crystal, symmetry, system, method, result, expt.
ZnGa6Sn, P4/mmm, -, r²SCAN, colour CIELAB (L*) 97; colour CIELAB (a*) 0.00; colour CIELAB (b*) 0.00; colour CIELAB (C*) 0.00, -
La3O4At, P4/mmm, -, r²SCAN, nearest neighbours (La–O) 2.31 Å; nearest neighbours (La–At) 3.86 Å, -
Sr2CaPdPt6B2, R-3m, -, r²SCAN, resistivity times mean free path along worst axis 47.1 ×10⁻¹⁶ Ω m², -
Sr2Ca2SbBiSe, I4mm, -, HSE, formation energy -1.33 eV/atom, -
BiMnPaO6, P312, -, r²SCAN+U, "electrons per atom (filled shells, Pa 6d) 1.6; band centre from the valence band top (filled shells, Pa 6d) -4.33 eV; electrons per atom (filled shells, Pa 5f) 1.5; band centre from the valence band top (filled shells, Pa 5f) -3.04 eV; electrons per atom (filled shells, O 2p) 4.8; band centre from the valence band top (filled shells, O 2p) -3.41 eV", -
V3Mn4Si, Pmmm, -, MACE-MPA-0 (machine-learned potential), bulk modulus 228 GPa, -
FeZn2Al, I4/mmm, -, r²SCAN, interband ε2 (3 eV) 25; interband ε2 (5 eV) 13, -
Ag2BiO3, Pnn2, -, GW (G0W0@r²SCAN), computed least direct gap 1.52 eV; quasiparticle weight at valence top 0.72; quasiparticle weight at conduction bottom 0.74; computed band gap with spin-orbit coupling 1.48 eV; computed least direct gap with spin-orbit coupling 1.48 eV, "optical gap = 1.25 eV (roughly, at an unstated temperature, by spectroscopic ellipsometry, on a polycrystal), band gap = 1.25 eV (orthorhombic Pnn2, ceramic, spectroscopic ellipsometry)"
CdAsP, I2_12_12_1, at a temperature of 600 K, r²SCAN, frequency below which heat is carried (50%) 31 cm-1; frequency below which heat is carried (90%) 96 cm-1, -
HgScAu2Si2, P-6m2, -, vdW-DF-cx, lowest optical phonon at the zone centre (negative if imaginary) 82.74 cm⁻¹, -
CsRbZn2I6, Cm, -, SevenNet-l3i5 (machine-learned potential), bulk modulus 5 GPa, -
Sm2Mn2Fe15, R-3m, -, r²SCAN, shear modulus 48 GPa, -
Hg2TeS, P-4m2, -, r²SCAN+rVV10, permittivity at 633 nm (ε1) 9.6; permittivity at 633 nm (ε2) 6.7, -
FeB-type YNi, -, -, "MACE-MPA-0 (a learned potential that was trained on PBE), at its own relaxed structure and not DFT's", volume 20.3 Å³/atom, volume = 20.34 Å³/atom (diffraction)
NiCoP4O12, C2/c, -, r²SCAN+U shifted to the HSE06 gap, refractive index at long wavelengths 1.64; electronic permittivity 2.70; refractive index at 589 nm 1.66; birefringence at long wavelengths 0.024; birefringence at 589 nm 0.025; Abbe number 70, -
ordered Mg0.2Cd0.8S, I-4, "Ni substituting for Mg (NiMg), at the defect's most favorable μ limit", r²SCAN+rVV10 with HSE06 band edges, formation energy with Fermi level at valence band top (charge +2) 0.60 eV; formation energy with Fermi level at valence band top (charge +1) -0.10 eV; formation energy with Fermi level at valence band top (charge 0) 0.52 eV; formation energy with Fermi level at valence band top (charge -1) 2.95 eV; formation energy with Fermi level at valence band top (charge -2) 6.50 eV, -